Q: What does r2SCAN give for tetragonal TiTa (P4/nmm)?
A: The maximum ρλ over the transport axes is 8.62 ×10⁻¹⁶ Ω m².

Q: What does diffusion Monte Carlo on cohesion (with LDA's fixed nodes) give for CaBeSbH (P3m1)?
A: The E_coh (DMC) is 3.16 eV/atom.

Q: What does r2SCAN give for Ca2GeSi2 (C2/m)?
A: The Ca-3d N(E_F) per eV per Ca atom is 0.18, the Ge-4s N(E_F) per eV per Ge atom is 0.050, the Ge-4p N(E_F) per eV per Ge atom is 0.21 and the Si-3p N(E_F) per eV per Si atom is 0.25.

Q: What does r2SCAN+rVV10 give for Sb2Se3 (100) on a ZnTe (100) substrate?
A: The W_sep is 0.263 J m-2, the shortest interfacial contact distance is 2.53 angstrom and the interfacial dipole energy is -0.693 eV.

Q: What does r2SCAN+rVV10 give for β-iron disilicide?
A: The mean atomic volume is 12 Å³ per atom.
As measured, it has a volume of 12.54 Å³/atom (diffraction).

Task: estimate the r2SCAN result for the a-Ga0.9Ta0.1O1.6–Ge interface (remark: a learned potential made the glass; this method failed its lab check).
Answer: density of the insulating layer 5.437 g/cm^3 and ion-clamped dielectric constant of the insulator 3.499

Task: estimate the r2SCAN+rVV10 result for TiS3 (P21/m).
Answer: second-order elastic constant C46 1.1 GPa

Q: What does r2SCAN+rVV10 give for BaSiS3 (C2/c) (at 600 K)?
A: The median free path of the heat carriers is 22 nm, the median v_g (heat carriers) is 2.0 km s⁻¹ and the thermal-conductivity-weighted median phonon lifetime is 9.5 ps.

Task: estimate the r2SCAN+rVV10 result for the (001) surface of MoTe3O9 (P21).
Answer: surface IP 6.4 eV

Q: What does r2SCAN give for orthorhombic FeCo6Ni5 (Immm)?
A: The iron 3d occupation number per atom is 6.7, the centroid of the occupied Fe 3d PDOS (E_F = 0) is -3.20 eV, the cobalt 3d occupation number per atom is 7.7, the centroid of the occupied Co 3d PDOS (E_F = 0) is -2.96 eV, the nickel 3d occupation number per atom is 8.8 and the centroid of the occupied Ni 3d PDOS (E_F = 0) is -2.42 eV.

Q: What does PBEsol give for tetragonal AgCu3Zn4 (P4/mmm) (+0.75% uniaxial strain along [001])?
A: The calculated band gap is 0.0 eV.

Task: estimate the r2SCAN+rVV10 result for CsTl2Sb (Cmcm).
Answer: density of states at the Fermi level with spin-orbit coupling 0.14 per eV per atom

Q: What does r2SCAN give for trigonal FrK2Ho(PO4)2 (P-3m1)?
A: The average electron effective mass is 0.44 m_0.

Q: What does r2SCAN give for ZnSe (P3m1) (+3% biaxial strain in the (0001) plane)?
A: The energy relative to the unstrained structure is 16.22 meV per atom and the average in-plane stress (tensile positive) is 3.642 GPa.

Task: estimate the MACE-MPA-0 (machine-learned potential) result for tetragonal KAlSiO4 (I-4).
Answer: formation enthalpy -2.9 eV/atom
In experiments on KAlSiO4 (kaliophilite), the formation enthalpy is -2108 kJ/mol, or -3.1216 eV/atom (298 K).

Task: estimate the r2SCAN result for hexagonal Ca2MgAg3 (P63/mmc).
Answer: visible light transmittance of a 10 nm film 50 %, width of the hyperbolic region 0.00 eV and average interband ε₂ between 800 and 2500 nm 40